First-principles data

formula  symmetry  system  functional  remark  result  expt.
tetragonal Ni4Pt4Cu  I4/mmm, No. 139  -  r2SCAN  -  interband contribution to ε_2 at 0.5 eV 126; interband contribution to ε_2 at 0.75 eV 60; interband contribution to ε_2 at 1 eV 44; interband contribution to ε_2 at 1.25 eV 38; interband contribution to ε_2 at 1.5 eV 32; interband contribution to ε_2 at 2 eV 21  -
monoclinic InFeTa2O8  Cm, No. 8  -  N12  -  magnetization M 0.42 μ_B/atom  -
Cu2WO5  C2/m  at 300 K  r2SCAN  -  phononic part of the thermal conductivity for heat flow along the crystallographic a axis 1.8 W m-1 K-1; lattice thermal conductivity along the b axis 1.1 W m-1 K-1; lattice thermal conductivity κ_l in the c direction 1.2 W m-1 K-1  -
tetragonal NiRhAs  P4/nmm, No. 129  -  phonons alone in r2SCAN, at 300 K  -  electron mean free path λ at room temperature (r2SCAN, with any SOC correction) 22.5 nm; phonon-limited electrical resistivity at room temperature (r2SCAN, including any spin-orbit correction) 13.54 μΩ cm  -
hexagonal VSi2  -  -  r2SCAN  metallic, and in good metals electrons carry most of the heat  electronic thermal conductivity κ_e at room temperature estimated using the Wiedemann-Franz law 15 W m-1 K-1; Pugh's ductility index (B/G) 1.16; longitudinal sound velocity 9.24 km s⁻¹; shear sound velocity 5.85 km s⁻¹; average sound speed v_avg 6.44 km s⁻¹; T_Debye 826 K; glass limit of κ_lat 2.2 W m-1 K-1  longitudinal speed of sound = 8.76 km/s (by ultrasonic measurement), transverse speed of sound = 5.54 km/s (by ultrasonic measurement), Debye temperature = 560 K (calorimetric)
KMg2Cd2As3  R-3m  -  r2SCAN+rVV10  -  in-plane (ab) hole effective mass 0.29 m₀; hole effective mass along the c axis 2.3 m₀  -
tetragonal BaAgSeF  P4/nmm, No. 129  neutral vacancy on the barium sublattice (VBa), Ba-rich  r2SCAN  -  unrelaxed defect formation energy 7.83 eV; change in total magnetic moment 0.0 Bohr magnetons  -
tetragonal Li2Cu2TiS4  I-42m, No. 121  -  r2SCAN  -  atomic volume 18.9 Å³ per atom  -